[r2SCAN+rVV10] rocksalt erbium monobismuthide: states at the Fermi level per eV per atom of its element (Er 5d) = 0.14, states at the Fermi level per eV per atom of its element (Bi 6s) = 0.001, states at the Fermi level per eV per atom of its element (Bi 6p) = 0.080
[r²SCAN] Be₈Rb₂AsP₅ (P2/m): mean electron effective mass = 0.32 m_e
[HSE06 + spin-orbit coupling] magnesium selenide/CdS₁₋ₓTeₓ (x = 0.1875) on a (110) InP substrate: electron barrier from the first layer into the second = -1.160 eV, hole barrier from the first layer into the second = -0.871 eV, calculated first layer's gap = 3.533 eV, calculated second layer's gap = 1.502 eV
[r²SCAN] Ga₂Au₂Ba (Pnma), (113) surface plane (remark: perhaps lowered by a distortion): surface energy = 0.67 J/m2
[B3LYP] sodium bromate (P2₁3): formation energy = -0.52 eV/atom; vs experiment: formation enthalpy -334.1 kJ/mol (298.15 K, National Bureau of Standards evaluation of thermochemical measurements)
[r²SCAN] chromium disilicide (I4/mmm): nearest neighbours (Si–Si) = 2.43 Å, nearest neighbours (Cr–Si) = 2.48 Å
[r²SCAN] Sn₄GaZnCo₆ (P6/mmm) (remark: doubtful): lowest optical phonon at the zone centre (negative if imaginary) = 71.95 cm⁻¹
[LDA] Hg₄MgS₂Se₃ (R3m), lattice parameters set to MgCd₄S₂Se₃ values: calculated band gap = 0.00 eV
[r²SCAN] PdAuO2 (P63/mmc): interband ε2 (3 eV) = 11, interband ε2 (5 eV) = 6.2
[rMS-RPBEl] Pt₁₀Mn₂AsP (I4/mmm), AFM, alternating (101) planes: density of states within about 0.4 eV of the Fermi level = 0.551 states/eV per atom, largest spin moment on one atom = 4.152 μB
[r²SCAN] MnLa₄OS₆ (P6₃mc): isochoric specific heat at 298 K = 0.339 J/(g K)
[r2SCAN+rVV10] Fm-3m NaCl(100) on P-3m1 La2O2S(01-11): work of separation = 0.634 J/m², shortest distance across = 2.34 Å, interface dipole = -0.0372 eV
[r²SCAN] NpK₂F₈ (I4/mmm): electron density of states mass = 30 m_e, effective density of conduction states at 300 K = 4.2e+21 per cm³, distance to the next conduction band of its spin = 0.00 eV, distance to the conduction bottom of the other spin = 0.75 eV, hole density of states mass = 22 m_e, effective density of valence states at 300 K = 2.7e+21 per cm³
[HSE06] In₂Zr₂Sc₄ON (I4/mmm): volume = 17.7 Å³/atom
[LDA] BaTeCl (C2/m) (remark: doubtful): mean electron effective mass = 1.12 m_e
[r²SCAN] BaMg2Pd (Cmcm): elastic constant (C11) = 60.8 GPa, elastic constant (C12) = 20.8 GPa, elastic constant (C13) = 32.8 GPa, elastic constant (C22) = 42.0 GPa, elastic constant (C23) = 18.5 GPa, elastic constant (C33) = 56.6 GPa
[r²SCAN] Ag5Cu3F12 (P-62m): nearest neighbours (Cu–F) = 1.88 Å, nearest neighbours (Ag–F) = 2.47 Å
[r²SCAN] Zr2Pd3Al (P63/mmc): states at the Fermi level = 0.62 per eV per atom
[r²SCAN] RuTh₂ (C2/m): bulk modulus = 62 GPa
[PBEsol+DMFT] NbSeS (Pm): largest lasting moment of a d shell in the paramagnet = 0.240 μB, largest instantaneous moment of a d shell = 1.700 μB, mass enhancement of the quasiparticles = 1.137
[r2SCAN shifted to the HSE06 gap] Yb₄Pb₃O₁₂ (P-1): refractive index at 589 nm (at 23° from c) = 2.24, refractive index at 589 nm (at 27° from a) = 2.30, refractive index at 589 nm (at 30° from b) = 2.30
[r²SCAN] antiperovskite InCe₃C: reflectance (450 nm) = 41 %, reflectance (550 nm) = 49 %, reflectance (633 nm) = 51 %, reflectance (650 nm) = 52 %
[PBE0] A-lanthanum(III) oxide, nitrogen replacing oxygen next to aluminum replacing lanthanum (remark: N_O(+4) may not be converged): binding energy (positive if they attract) (Al_La(0) + N_O(+4) → Al_La–N_O(+4)) = 1.49 eV
[r²SCAN] LiY3Si2O8F2 (C2/c): elastic constant (C44) = 67.4 GPa, elastic constant (C55) = 76.4 GPa, elastic constant (C66) = 74.5 GPa, elastic constant (C15) = -2.2 GPa, elastic constant (C25) = -19.6 GPa, elastic constant (C35) = -9.1 GPa
[HSE06] ZnRb₂Cs₂P₂ (R-3m): calculated least direct gap = 1.71 eV, calculated band gap with spin-orbit coupling = 1.46 eV
[HSE06] K₅TlCO₃Se₃ (P-1): calculated least direct gap = 2.52 eV, calculated band gap with spin-orbit coupling = 2.46 eV, calculated least direct gap with spin-orbit coupling = 2.46 eV
[r²SCAN] NiCoSi₄ (P4/mmm), 600 K: frequency below which heat is carried (50%) = 149 cm-1, frequency below which heat is carried (90%) = 308 cm-1
[DD-RSH-CAM] IGZO (R3m), bismuth replacing zinc (remark: further charges may be stable): zero phonon line (electron capture at charge +2) = 2.30 eV, relaxation energy (electron capture at charge +2) = 0.86 eV, mean phonon energy (electron capture at charge +2) = 67 meV, lower bound on the Huang Rhys factor (electron capture at charge +2) = 12.8, classical barrier to nonradiative capture (electron capture at charge +2) = 0.60 eV, emission peak if radiative (electron capture at charge +2) = 1.44 eV
[r²SCAN] SrSiTaVO₈ (P3): mean electron effective mass = 4.32 m_e
[r²SCAN] SrYCuS3 (Cmcm), Sc substituting for Y, 1 in 6: substitution energy = 0.59 eV
[r²SCAN] K₂Ca₂C₃O₉ (R3): elastic constant (C15) = -0.7 GPa
[r2SCAN+rVV10] InCsSe₂ (C2/c): band centre from the valence band top (filled shells, Se 4p) = -1.28 eV